First-principles data

- CaAgI3 (R-3, rhombohedral): r2SCAN meta-GGA bulk modulus K 26 GPa
- HoNi4P2 (P42/mnm, tetragonal): r2SCAN meta-GGA bulk modulus K 186 GPa
- Ag5F (Cm, monoclinic): r2SCAN meta-GGA bulk modulus K 89 GPa
- TbScS3 (Pnma, orthorhombic): r2SCAN+rVV10 bulk modulus K 84 GPa
- Mg14GaAl (Amm2, orthorhombic): r2SCAN meta-GGA bulk modulus K 43 GPa
- ScCuPb (F-43m): PET-MAD-S 1.6 (machine-learned potential) bulk modulus K 78 GPa
- Ga2S (P63/mmc, hexagonal): r2SCAN+rVV10 bulk modulus K 53 GPa
- BiInTe2 (R-3m, rhombohedral): r2SCAN+rVV10 bulk modulus K 37 GPa
- Sr5Ca3 (P4/mmm, tetragonal): r2SCAN meta-GGA bulk modulus K 14 GPa
- YBO3 (Pnma, orthorhombic): r2SCAN meta-GGA bulk modulus K 132 GPa; vs experimental value: YBO3 (monoclinic pseudo-vaterite, C2/c): bulk modulus 164 GPa (high-pressure powder XRD)
- V6WO12 (R-3): r2SCAN meta-GGA bulk modulus K 205 GPa
- ErPt2Ga (P63/mmc): r2SCAN meta-GGA bulk modulus K 150 GPa
- ScGa2AlN4 (P2/m, monoclinic): DFT (PBEsol) bulk modulus K 231 GPa
- MgHfPd2Bi2 (I-42d, tetragonal): r2SCAN meta-GGA bulk modulus K 96 GPa
- Sn5W8O22 (P63/m, hexagonal): r2SCAN+U bulk modulus K 74 GPa
- TiNiP2 (P63/mmc, hexagonal): r2SCAN meta-GGA bulk modulus K 163 GPa
- Sc3CF3 (R-3): r2SCAN+rVV10 bulk modulus K 78 GPa
- HfZrGe4 (Amm2, orthorhombic): r2SCAN meta-GGA bulk modulus K 119 GPa
- In6P5Sb (C222, orthorhombic): PET-MAD-S 1.6 (machine-learned potential) bulk modulus K 60 GPa
- WPdPt6 (P4/mmm, tetragonal): r2SCAN meta-GGA bulk modulus K 268 GPa
- FePtPdCu (F-43m, cubic): EAM (force field) bulk modulus K 177 GPa
- beta-Ga2O3 (C2/m, monoclinic): r2SCAN meta-GGA bulk modulus K 182 GPa; vs experimental value: bulk modulus 182.6 GPa (single crystal, resonant ultrasound spectroscopy)
- C6H5Cl3Se (P-1, triclinic): r2SCAN+rVV10 bulk modulus K 13 GPa
- GaAl3P2Sb2 (Amm2): PET-MAD-S 1.6 (machine-learned potential) bulk modulus K 63 GPa
- TiTaNb3 (C2/m, monoclinic): r2SCAN meta-GGA bulk modulus K 167 GPa
- NbPd2Al (P4/mmm): HISS bulk modulus K 194 GPa
- Ni3Zn5 (Cmmm, orthorhombic): r2SCAN meta-GGA bulk modulus K 148 GPa
- MgRhBi (P21/c, monoclinic): r2SCAN+rVV10 bulk modulus K 88 GPa
- pyrochlore La2Hf2O7 (Fd-3m, cubic): r2SCAN meta-GGA bulk modulus K 176 GPa
- HfMo2Si3C6 (P3m1, trigonal): PET-OMat-S (machine-learned potential) bulk modulus K 188 GPa
- BeCN2 (Pnma, orthorhombic): r2SCAN meta-GGA bulk modulus K 192 GPa
- RbHI2 (I4/mcm, tetragonal): SevenNet-0 (machine-learned potential) bulk modulus K 6 GPa